| crystal | symmetry | case | functional | computed VBM–CBM gap [eV] | experiment |
|---|---|---|---|---|---|
| trigonal RhLiSe₂ | No. 164 | - | HSE06 | 1.30 | - |
| (VO)2F4·3H2O | C2/c | - | HSE06 | 4.54 | - |
| trigonal Re₂Sn₂Se₅Te₃ | No. 156 | at a pressure of 6 GPa | rev-vdW-DF2 | 0.00 | - |
| BaSrCa4SeTe5 | Cm | 1 + 1 superlattice | HSE06 | 2.32 | - |
| Mn2CoZn | P4mm | at 10 GPa | HSE06 | 0.00 | - |
| monoclinic BrF₅ | No. 14 | - | HSE06 | 5.37 | - |
| rhombohedral Zn₂KBO₃Cl₂ | No. 155 | under biaxial strain of -0.75% in the (0001) plane | PBEsol | 3.79 | unstrained Zn2KBO3Cl2 (R32): optical gap = 6.39 eV (UV absorption) |
| RbSb2 | C2/m | (110) surface, 8.0 Å film | r2SCAN | 0.83 | - |
| hexagonal YRbTe₂ | No. 194 | - | HSE06 | 2.09 | - |
| monoclinic C₁₆H₁₁BrO | No. 14 | at a pressure of 0.5 GPa | rVV10 | 1.76 | - |
| rhombohedral CuFeP₂O₈ | No. 146 | - | HSE06 | 0.98 | - |
| KNaMg2As2 | P4mm | - | MN15 | 2.93 | - |